Computed values

## RbKSbF5 (Cmcm)
r2SCAN+rVV10 results
distance to the convex hull: 0.0 meV per atom
energy of cohesion: 4.00 eV/atom
D_calc: 4.17 g cm⁻³
E_form (SOC): -2.868 eV/atom

## C2H10Ga2Ge4N2O12 (P-1)
r2SCAN+rVV10 results
distance to the convex hull: 56 meV per atom
energy of cohesion: 4.49 eV/atom
D_calc: 3.51 g cm⁻³

## CaVF5 (C2/c)
r2SCAN+U results
distance to the convex hull: 0.0 meV per atom
D_calc: 3.04 g cm⁻³

## Sr2TbAlSe5 (Cmc21)
r2SCAN+rVV10 results
remark: 4f levels left out
distance to the convex hull: 8 meV per atom
D_calc: 5.22 g cm⁻³

## CsBiSeS (R3m)
r2SCAN+rVV10 results
distance to the convex hull: 3 meV per atom
energy of cohesion: 3.20 eV/atom
D_calc: 5.92 g cm⁻³
E_form (SOC): -0.845 eV/atom

## FeSc4Cl5 (P42/nnm)
r²SCAN results
distance to the convex hull: 0.0 meV per atom
energy of cohesion: 4.47 eV/atom
D_calc: 3.17 g cm⁻³

## FeCr2SeS3 (Cm)
r²SCAN results
distance to the convex hull: 33 meV per atom
energy of cohesion: 4.13 eV/atom
D_calc: 4.51 g cm⁻³

## Bi2MgMnO6 (P21/c)
r2SCAN+U results
distance to the convex hull: 18 meV per atom
D_calc: 8.44 g cm⁻³
E_form (SOC): -1.763 eV/atom

## 3R-WS2
r2SCAN+rVV10 results
distance to the convex hull: 0.0 meV per atom
energy of cohesion: 5.77 eV/atom
D_calc: 7.58 g cm⁻³
E_form (SOC): -0.891 eV/atom
experiment: density = 7.73 g/cm³ (3R); WS2 (P63/mmc): cohesive energy = 5.71 eV per atom (heats of formation), formation enthalpy = -259.4 kJ/mol (thermochemical tables)

## CaGeO3 (C2/c)
r²SCAN results
distance to the convex hull: 14 meV per atom
energy of cohesion: 5.42 eV/atom
D_calc: 3.98 g cm⁻³
experiment: CaGeO3 (perovskite, Pnma): density = 5.17 g/cm³

## K3Ba2PuO6 (C2/m)
r2SCAN+U results
distance to the convex hull: 0.0 meV per atom
D_calc: 5.28 g cm⁻³

## CaBiRuO6 (P-31c)
r²SCAN results
distance to the convex hull: 30 meV per atom
energy of cohesion: 4.64 eV/atom
D_calc: 6.01 g cm⁻³
E_form (SOC): -1.513 eV/atom

## Fr2SbI5 (I4mm)
r2SCAN+rVV10 results
distance to the convex hull: 47 meV per atom
D_calc: 5.00 g cm⁻³
E_form (SOC): -1.051 eV/atom

## Nb3O7F (Cmmm)
r²SCAN results
distance to the convex hull: 16 meV per atom
energy of cohesion: 6.59 eV/atom
D_calc: 5.12 g cm⁻³
experiment: density = 4.37 g/cm³ (orthorhombic, calculated from X-ray cell)

## Mg2FeO3 (Cm)
r2SCAN+U results
distance to the convex hull: 14 meV per atom
D_calc: 4.39 g cm⁻³

## Pr(OH)2Cl (P21/m)
r²SCAN results
remark: 4f levels left out
distance to the convex hull: 0.0 meV per atom
D_calc: 4.48 g cm⁻³

## MnIn6Cl8 (R-3)
r2SCAN+U+rVV10 results
distance to the convex hull: 28 meV per atom
D_calc: 3.96 g cm⁻³

## K3Li(SeO4)2 (P-3m1)
r²SCAN results
distance to the convex hull: 25 meV per atom
energy of cohesion: 3.81 eV/atom
D_calc: 3.26 g cm⁻³

## SrSnTe2 (P21/c)
r2SCAN+rVV10 results
distance to the convex hull: 24 meV per atom
energy of cohesion: 3.74 eV/atom
D_calc: 5.39 g cm⁻³
E_form (SOC): -1.127 eV/atom

## Cs3GeS3 (C2/m)
r2SCAN+rVV10 results
distance to the convex hull: 0.0 meV per atom
energy of cohesion: 3.49 eV/atom
D_calc: 3.91 g cm⁻³

## NdTbCu2O2Te2 (P4mm)
r²SCAN results
remark: 4f levels left out
distance to the convex hull: 36 meV per atom
D_calc: 7.73 g cm⁻³
E_form (SOC): -1.998 eV/atom

## C14H28Eu2N4O24 (P-1)
r2SCAN+rVV10 results
distance to the convex hull: 112 meV per atom
energy of cohesion: 4.69 eV/atom
D_calc: 2.32 g cm⁻³

## CsCeAgSe3 (P21/m)
r2SCAN+rVV10 results
distance to the convex hull: 37 meV per atom
energy of cohesion: 4.16 eV/atom
D_calc: 5.41 g cm⁻³

## C4H8O8V (Aea2)
r2SCAN+U+rVV10 results
distance to the convex hull: 124 meV per atom
D_calc: 1.97 g cm⁻³